DFT results

r2SCAN+U run on triclinic Zn₇Mo₆O₂₄ [P1̄, no. 2] finished: maximum integrated spin magnetization within an atomic sphere = 0.43 Bohr magnetons
r2SCAN+U run on β-Cu₂P₂O₇ finished: maximum integrated spin magnetization within an atomic sphere = 0.76 Bohr magnetons
r2SCAN run on orthorhombic Sr₂LaCu₃O₇ [Pmmm, no. 47] finished: maximum integrated spin magnetization within an atomic sphere = 0.40 Bohr magnetons
r2SCAN run on rhombohedral BaNiRh₂ [R3̄m, no. 166] finished: maximum integrated spin magnetization within an atomic sphere = 0.67 Bohr magnetons
r2SCAN run on hexagonal UPdSn [P6₃/mmc, no. 194] finished: maximum integrated spin magnetization within an atomic sphere = 2.49 Bohr magnetons, energy of the lowest competing magnetic order relative to the lowest altermagnetic order = -309 meV per magnetic atom; vs lab value: UPdSn (antiferromagnetic phase, P63mc): ordered moment = 2 μB (for U)
r2SCAN+rVV10 run on monoclinic ReOF₄ [C2/c, no. 15] finished: maximum integrated spin magnetization within an atomic sphere = 0.34 Bohr magnetons, energy of the lowest competing magnetic order relative to the lowest altermagnetic order = -0.1 meV per magnetic atom